Calculated properties

HSE06 hybrid DFT predicts that the (011) surface plane of V₂O₃ (space group #45) (O-terminated, with VO, O and 2 V beneath, from the bulk band edges) has a surface electron affinity of 2.72 eV.
r2SCAN+rVV10 with HSE06 band edges gives a Te vacancy (V_Te) in ZnAlSbTe (space group #160) (remark: further charges may be stable) a transition level ε(+2/0) measured from the VBM of 0.46 eV, a transition level ε(+2/0) measured down from the CBM of 1.59 eV, a transition level ε(0/-2) measured from the VBM of 1.23 eV and a transition level ε(0/-2) measured down from the CBM of 0.82 eV.
DFT (PBEsol) predicts that hexagonal diamond Si (-1.5% biaxial strain in the (10-10) plane) has a wavenumber of the lowest-lying optical phonon at the Brillouin zone centre (negative if imaginary) of 83.97 cm⁻¹, a lattice thermal conductivity at 300 K, averaged over x, y and z of 99.74 W m⁻¹ K⁻¹, a lattice thermal conductivity κ_⊥ (normal to c) at 300 K of 104.9 W m⁻¹ K⁻¹, a c-axis lattice thermal conductivity at 300 K of 89.43 W m⁻¹ K⁻¹ and an isotopically pure lattice thermal conductivity κ_pure at 300 K, averaged over x, y and z of 104.5 W m⁻¹ K⁻¹. In experiments on unstrained Si (Fd-3m), the thermal conductivity is 150 W/(m K) (bulk).
r2SCAN meta-GGA gives the (112̄4) surface plane of PbGe₅O₁₂ (space group #162) a γ_surf of 1.14 J/m².
r2SCAN+rVV10 predicts that AuInSnSe₃ (space group #63) has a formation energy per atom of -0.44 eV/atom.
DFT (PBEsol) predicts that HgZn₄Te₅ (space group #160) (+1.5% uniaxial strain along [1-100]) has a wavenumber of the lowest-lying optical phonon at the Brillouin zone centre (negative if imaginary) of 20.71 cm⁻¹.
r2SCAN meta-GGA gives Hf₂AgAu₃ (space group #99) a number of electrons in occupied 5d states per Hf atom of 3.2, a normalized first moment of the occupied Hf 5d projected density of states about E_F of -3.31 eV, a number of electrons in occupied 4d states per Ag atom of 9.7, a normalized first moment of the occupied Ag 4d projected density of states about E_F of -5.96 eV, a number of electrons in occupied 5d states per Au atom of 9.5 and a normalized first moment of the occupied Au 5d projected density of states about E_F of -5.78 eV.
revPBE+D3 gives zinc-blende CuBr an incompressibility of 52 GPa. In the lab, CuBr (F-43m) shows a bulk modulus of 36.6 GPa (powder, high-pressure neutron diffraction).
HSE06 with spin–orbit coupling gives hole carriers in O3-NaRhO₂ (space group #166) a S (600 K, doping 1e+18 cm⁻³) of 849 μV/K, a S (600 K, doping 1e+19 cm⁻³) of 651 μV/K, a S (600 K, doping 1e+20 cm⁻³) of 453 μV/K and a S (600 K, doping 1e+21 cm⁻³) of 255 μV/K.
r2SCAN+rVV10 predicts that amorphous B–Si–Al–O–N (17.7 at.% B, 16.9 at.% Si, 7.6 at.% Al, 30.1 at.% O and 27.8 at.% N) (remark: a learned potential made the glass) has a ρ of 2.532 g cm⁻³, an elastic modulus (E) of 133.362 GPa, a mean cationic coordination number ⟨CN⟩ of 3.590, a mean nearest-neighbour bond distance of 1.623 Å and a formation energy of -1.894 eV/atom.
r2SCAN+rVV10 shifted to the HSE06 gap gives SrAs (space group #189) a refractive index at 589 nm (E ⊥ c) of 2.79 and a refractive index at 589 nm for light polarized along c of 4.10.
r2SCAN meta-GGA gives Tm₅In₃ (space group #193) a resistivity–mean free path product along the worst axis of 31.1 ×10⁻¹⁶ Ω m².